* Ba3TiMo2O9 [C2, No. 5]: r²SCAN+U linear pressure coefficient of Eg -10.3 meV/GPa, calculated bandgap volume deformation potential αV 1.75 eV, calculated logarithmic volume derivative of the minimum direct bandgap 1.45 eV, d ln M/d ln V 0.45, bulk modulus 169 GPa
* VIrSi [Pnma, No. 62]: DFT (r2SCAN) density of states at the Fermi level 0.066 per eV per atom
* CuHgAlSe3 [C2221, No. 20]: HSE06 with spin-orbit coupling calculated bandgap 1.17 eV
* Al(111) on PbF2(111): r²SCAN+rVV10 with HSE06 band edges (remark: this method failed a lab check: a barrier's change between two metals on one substrate) Schottky barrier to the conduction band 1.43 eV, Schottky barrier to the valence band 4.00 eV
* C54-TiSi2(111) contact on Si(001) with La_Ti at the interface, 1.12×10¹⁴ cm⁻²: DFT (r2SCAN) (remark: a lone dopant may differ; an idealized interface; this method failed its lab check) relative energy of a dopant substituting for Ti in the 2nd atomic layer of C54 TiSi2 (main interface site = 0) 0.00 eV, relative energy of a dopant substituting for Si in bulk C54 TiSi2 (main interface site = 0) 4.57 eV, relative energy of a dopant substituting for Ti in bulk C54 TiSi2 (main interface site = 0) 4.57 eV
* Ni2TeSe [R3m, No. 160]: DFT (r2SCAN) average volume per atom 20.2 A^3/atom
* beta-cristobalite-type GeO2 [I-42d, No. 122]: hybrid DFT (HSE06) average volume per atom 16.5 A^3/atom; vs measured: GeO2 (P42/mnm): volume = 9.23 Å³/atom (diffraction)
* K3TmO3 [C2/m, No. 12]: hybrid DFT (HSE06) (remark: 4f levels left out) calculated bandgap 3.65 eV
* C11H10N2O3S [P-1, No. 2]: r²SCAN + spin-orbit coupling r2SCAN gap with SOC 1.35 eV
* CdI2-type HfSe2, temperature: 300 K: r²SCAN+rVV10 frequency at which the normalised accumulated lattice thermal conductivity reaches 50% 38 1/cm, frequency at which the normalised accumulated lattice thermal conductivity reaches 90% 99 1/cm
* ZnGa4As4S [R3m, No. 160], temperature: 600 K: DFT (r2SCAN) lattice thermal conductivity 9.2 W/(m K), lattice contribution to thermal conductivity in the isotopically pure limit 9.3 W/(m K), lattice contribution to the thermal conductivity with 100 nm grains 5.0 W/(m K), phonon thermal diffusivity Dph 5.0 mm²/s, constant-volume volumetric heat capacity ρc_v 1.83 MJ/(m³ K), anharmonic linewidth/frequency (heat-capacity-weighted, %) 2.3
* Rb5Cd2Tl11 [Amm2, No. 38]: DFT (r2SCAN) 4p orbital population per Rb atom (occupied states) 6.0, Rb 4p-band center vs. EF (occupied states) -13.12 eV, 4d orbital population per Cd atom (occupied states) 10, Cd 4d-band center vs. EF (occupied states) -9.19 eV, 6s orbital population per Tl atom (occupied states) 1.6, Tl 6s-band center vs. EF (occupied states) -5.98 eV
* ZrGaGe [Cmcm, No. 63]: DFT (r2SCAN) unscreened intraband plasma energy 4.85 eV, minimum principal-axis bare plasma energy ħω_p,min 3.89 eV, lowest plasmon energy 16.96 eV, total solar absorptance of an opaque surface 45 %, luminous transmittance T_lum for a 10 nm thin film 18 %, width of the hyperbolic region 0.00 eV
* YCo2P2 [P4/nmm, No. 129]: DFT (r2SCAN) magnetic moment per atom 0.13 μB/atom
* alpha-AgSbS2 [C2/c], interstitial Sb, in the growth that favours it most: r²SCAN with HSE06 band edges (remark: further charges may be stable) formation energy (EF = Eg/2) 2.00 eV
* TaPt2 [Cmcm, No. 63]: SevenNet-l3i5 (machine-learned potential) (remark: doubtful) average volume per atom 16.5 A^3/atom; vs measured: volume = 15.90 Å³/atom (diffraction)